Computed values

crystal	symmetry	case	functional	remark	result	experimental value
tetragonal InPS₄	I-4, #82	at 300 K	r²SCAN	-	intragranular κ_lat along the a axis (grain size 100 nm) 2.2 W/(m·K); single-grain lattice thermal conductivity κl (b axis, 100 nm grain) 2.2 W/(m·K); c-axis lattice thermal conductivity of a single 100 nm grain 2.8 W/(m·K)	-
tetragonal PrPdSb₂	P4/nmm, #129	-	r2SCAN+rVV10	metallic, and in good metals electrons carry most of the heat	bulk-to-shear modulus ratio 2.23; speed of sound (longitudinal) 3.81 km s⁻¹; shear sound velocity 2.02 km s⁻¹; average sound velocity 2.26 km s⁻¹; Debye temperature θD 230 K; minimum phonon thermal conductivity 0.51 W/(m·K)	-
triclinic SrCaCo(PO₄)₂	P-1, #2	-	r2SCAN+U	-	K0 84 GPa	-
(1 0 -2)-oriented monoclinic K₂Na₂IrO₄ surface	P2₁/c, #14	terminated by K over Na, from the bulk band edges	r²SCAN	-	valence band maximum below the vacuum level 2.03 eV	-
rhombohedral RbK₂LaBr₆	R3, #146	+0.5% biaxial strain in the (0001) plane	r²SCAN	-	total (electronic + ionic) dielectric constant 5.3	-
monoclinic CsYCuCl₅	C2/c, #15	-	r2SCAN+rVV10	-	energy separation ΔE to the next valence band 0.00 eV	-
cubic CsRbNaYCl₆	F-43m, #216	-	PBEsol	-	volume per atom 29.9 Å³/atom	-
TiO2(B)	C2/m	electrons	HSE06+SOC	-	thermopower at 600 K for a doping level of 1e+18 cm⁻³ -726 uV/K; thermopower at 600 K for a doping level of 1e+19 cm⁻³ -528 uV/K; thermopower at 600 K for a doping level of 1e+20 cm⁻³ -331 uV/K; thermopower at 600 K for a doping level of 1e+21 cm⁻³ -147 uV/K	-
hexagonal Tc₂Os₃C	P6₃/mmc, #194	-	r²SCAN	-	mass density 16.95 g cm⁻³; energy above the lowest-energy combination of other phases 233 meV/atom; cohesive energy 7.26 eV per atom; D(EF) 0.74 per eV per atom	-
monoclinic HfZr₂C₂	C2/c, #15	-	r²SCAN	-	density of electronic states at εF 0.45 per eV per atom	-
orthorhombic CrBON	Pmc2₁, #26	-	r²SCAN	-	⟨V_Bader⟩(Cr) 10.6 Å3; ⟨V_Bader⟩(B) 1.5 Å3; ⟨V_Bader⟩(O) 10.3 Å3; ⟨V_Bader⟩(N) 10.9 Å3	-
orthorhombic Nb₆VAu	Cmmm, #65	-	r²SCAN	-	elastic tensor component C11 244 GPa; elastic tensor component C12 133 GPa; elastic tensor component C13 148 GPa; elastic tensor component C22 247 GPa; elastic tensor component C23 148 GPa; elastic tensor component C33 242 GPa	-
triclinic C₉H₅N	P-1, #2	-	r2SCAN+rVV10	-	energy separation ΔE to the next valence band 0.02 eV	-
tetragonal Rb₂CaMgBi₂	P-4m2, #115	-	PET-OMat-S+D3(BJ) (machine-learned potential)	without LO-TO splitting	highest phonon wavenumber at q = 0 (without LO–TO splitting) 203 1/cm	-
KSbClF3	Pbca	-	r²SCAN	-	effective mass of electrons along the crystallographic b axis 3.1 mₑ; a-axis electron effective mass 4.3 mₑ; me* along c 5.2 mₑ	-
tetragonal Co₂Al₃	I4/mmm, #139	u: 7.2, double counting: fixed, bands: pbesol, kelvin: 600	PBEsol+DMFT at 600 K with U = 7.2 eV and a fixed double counting, paramagnetic	-	DMFT bandgap Eg in the PM phase 0.0 eV; mass enhancement m*/m from DFT+DMFT 1.61; Sommerfeld parameter γ per f.u. in dynamical mean-field theory (DMFT) 19.1 mJ/(mol K²); largest long-lived local moment along one axis in paramagnetic DMFT 0.31 μB; maximum instantaneous local moment along a single axis (DMFT) 1.34 μB	-
tetragonal CdNi₂Ga	P4/mmm, #123	-	SevenNet-l3i5 (machine-learned potential)	-	volume per atom 13.8 Å³/atom	-
orthorhombic Mg₂HgZnTeSe₃	Pmm2, #25	-	PBEsol	-	conduction-band effective mass 0.10 mₑ	-
tetragonal AgCuZnSiTe₄	I-4, #82	Ag vacancy, in the growth that favours it most	r2SCAN+rVV10 with HSE06 band edges	-	E_form (EF at midgap) -0.14 eV	-
tetragonal Al₃B₂As₅	I-4m2, #119	-	PET-MAD-S 1.6 (machine-learned potential)	-	volume per atom 19.0 Å³/atom	-
tetragonal CrPt₄	I4/m, #87	-	PBEsol+DMFT	not the ground state	maximum long-time d-shell magnetic moment in the paramagnetic phase 3.457 μB; max. instantaneous d moment 3.722 μB	-
monoclinic Ba₃Au₂Zn₄	C2/m, #12	-	r²SCAN	-	Ba 5p electron count per atom (filled states) 6.0; band center ε_5p − EF of occupied Ba states -13.99 eV; Au 5d electron count per atom (filled states) 9.8; band center ε_5d − EF of occupied Au states -4.65 eV; Zn 3d electron count per atom (filled states) 10; band center ε_3d − EF of occupied Zn states -7.48 eV	-
Heusler Fe₂VSn	-	-	r2SCAN0	-	volume per atom 15.2 Å³/atom	volume 13.23 Å³/atom (diffraction)
monoclinic V₂FeRuAs₂	P2₁/m, #11	-	r²SCAN	-	maximum local magnetic moment 2.31 μB; magnetization 0.23 T; abs((N_↑ − N_↓)/(N_↑ + N_↓)) at EF 42 %; energy advantage of parallel spin alignment over the best alternative arrangement -73 meV per magnetic atom	-